When ScAl3 (L12 ordered cubic, Pm-3m) is measured, the formation enthalpy is -174 kJ/mol (300 K). At the DFT (r2SCAN) level, ScAl3 (scandium trialuminide) in R-3m shows a ΔE_f of -0.46 eV per atom.

According to the Boltzmann equation for a metal (r2SCAN, scaled by Ziman's formula, with PBEsol's spin-orbit correction), ordered W0.5Mo0.5 in Cmmm has a ρ_ph(77 K) from Ziman's formula (r2SCAN, with any SOC correction) of 0.65 μΩ·cm.

At the DFT (r2SCAN) level, Zn6S3Se2Te in P3m1 (+0.75% biaxial strain in the (0001) plane) shows a volume of 22.3 Å^3/atom.

According to hybrid DFT (HSE06), electrons trapped by the film itself in a-WO3 (remark: this method failed its lab check; a learned potential made the glass; often metastable) has a site-to-site standard deviation of the ε(-1/-2) transition level relative to the valence band maximum of 0.17 eV.

At the r2SCAN+rVV10 level, PbTcCl6 in C2/m shows a hole effective mass at 3° from the c axis of 0.73 m_0, a b-axis hole effective mass of 4.6 m_0 and a valence-band hole effective mass at an angle of 3° to the reciprocal axis a* of 14 m_0.

According to r2SCAN+rVV10 with HSE06 band edges, Li on Mg's site in AgMgGaSe3 in Cm (in the growth that favours it most) (remark: further charges may be stable) has a defect formation energy at the valence band maximum (q = -1) of 0.64 eV.

At the r2SCAN+rVV10 shifted to the HSE06 gap level, C12H8Br2N4Ni in P-1 shows a direct-transition absorption onset at α = 1 × 10⁴ cm⁻¹ of 3.75 eV, a computed absorption onset relative to the band gap of 0.87 eV, a direct-transition absorption onset at α = 10 × 10⁴ cm⁻¹ of 4.29 eV, an optical absorption coefficient for vertical transitions at a wavelength of 589 nm of 0.00 per μm and a maximum theoretical PV efficiency for a 0.5-micrometer-thick absorber (direct absorption only) of 0.8 %.

At the DFT (r2SCAN) level, a (10-1)-oriented Ti5MoC6 surface in C2/m (top layer Ti5MoC6, then Ti5MoC6) shows a WF of 4.03 eV.

At the DFT (r2SCAN) level, ordered In0.4Ga0.6N in C2 shows a ΔE_f of -0.39 eV per atom.

At the DFT (r2SCAN) level, PdCu3Zn in C2/m shows a volume of 12.6 Å^3/atom.

According to DFT (r2SCAN), BaPd2Al2 in I4/mmm has a Fermi-level DOS projected onto Ba 5d orbitals (per eV per Ba atom) of 0.48, a Fermi-level DOS projected onto Pd 4d orbitals (per eV per Pd atom) of 0.20 and a Fermi-level DOS projected onto Al 3p orbitals (per eV per Al atom) of 0.48.

At the r2SCAN+rVV10 level, C16H14Cu2I2S2 in P-1 shows a dE_g/dP of 24.5 meV/GPa, a computed band gap volume deformation potential of -0.32 eV, a computed direct-gap volume deformation potential a_V of -0.36 eV and a bulk modulus of 13.2 GPa.

According to DFT (r2SCAN), Ba3RuO6 in C2/m has a density of electronic states g(E) within roughly 0.2 eV on either side of the Fermi level of 0.500 states/eV per atom, an electron spin polarization in an energy window around E_F of 100 % and a maximum spin magnetic moment on a single atom of 1.423 μB.

According to r2SCAN+rVV10, Nd3BiTe2 in Cmmm (remark: 4f moments left out) has a net magnetic moment μ of 0.00 Bohr magnetons per atom.

According to hybrid DFT (HSE06), Zr2Co2NiPd in C2/m has a ΔE_f of -0.08 eV per atom.

According to SevenNet-l3i5 (machine-learned potential), a (001)-oriented MnAu2Ag6 surface in C2/m (6.0 Å thick film) has a surface energy per unit area of 0.78 J m⁻².

According to DFT (r2SCAN), Ba2CaB18 in P4/mmm (remark: metallic, and in good metals electrons carry most of the heat) has a bulk modulus divided by modulus of rigidity of 1.26, a longitudinal acoustic velocity of 9.14 km s⁻¹, a transverse elastic wave velocity v_t of 5.67 km s⁻¹, an average speed of sound of 6.25 km s⁻¹, a T_Debye of 842 K and a minimum phonon thermal conductivity of 2.3 W/(m K).

At the DFT (r2SCAN) level, SmOs2Si2 in I4/mmm shows a Fermi-level DOS including spin-orbit effects of 0.50 per eV per atom.

According to r2SCAN+U, MnGe2O6 in P42/mnm (at a temperature of 600 K) has a force from third-order IFCs as % of that from second-order IFCs at classical thermal displacements of 16, a percentage contribution of four-phonon processes to the scattering of heat-carrying phonons of 6 and a percentage contribution of tunneling to thermal conductivity of 5.

According to r2SCAN+rVV10, KNaHfBr6 in P-31c has an EFG tensor eigenvalue V_zz for Br of 15.8 ×10²¹ V/m², an EFG asymmetry parameter η at the Br site of 0.20, an absolute value of the nuclear quadrupole coupling constant of bromine of 118 MHz and a highest zero-field quadrupole resonance frequency of the Br nuclei of 59.3 MHz.

At the DFT (r2SCAN) level, BaAu2GaSn in P4/nmm shows an absolute value of the nuclear quadrupole coupling constant of gallium of 3.46 MHz, a highest zero-field quadrupole resonance frequency of the Ga nuclei of 1.73 MHz, an EFG tensor eigenvalue V_zz for Sn of 6.28 ×10²¹ V/m² and an EFG asymmetry parameter η at the Sn site of 0.00.

According to DFT (r2SCAN), La2Rh3PtGa4 in P-4m2 has an imaginary part of the dielectric constant due to interband transitions at 3 eV of 12 and an imaginary part of the dielectric constant due to interband transitions at 5 eV of 6.5.

At the MACE-MPA-0 (machine-learned potential) level, Rb2LaScS4 in P2/m shows a modulus of rigidity (Hill average) of 24.01 GPa, a Young's modulus (Voigt–Reuss–Hill average) of 59.90 GPa, a Poisson's ratio ν_H in the Hill approximation of 0.247, a polycrystalline longitudinal sound velocity of 4.468 km s⁻¹, an isotropic aggregate V_S of 2.589 km s⁻¹ and a Debye temperature from elastic constants of 281.8 K.

According to DFT (PBEsol), Co2AlSn in I4/mmm has a density of electronic states g(E) within roughly 0.4 eV on either side of the Fermi level of 0.514 states/eV per atom, an electron spin polarization in an energy window around E_F of 0.13 %, a maximum spin magnetic moment on a single atom of 0.650 μB and an E_rel (reference: P4/mmm ordering, 67% unlike pairs) of -11.81 meV atom⁻¹.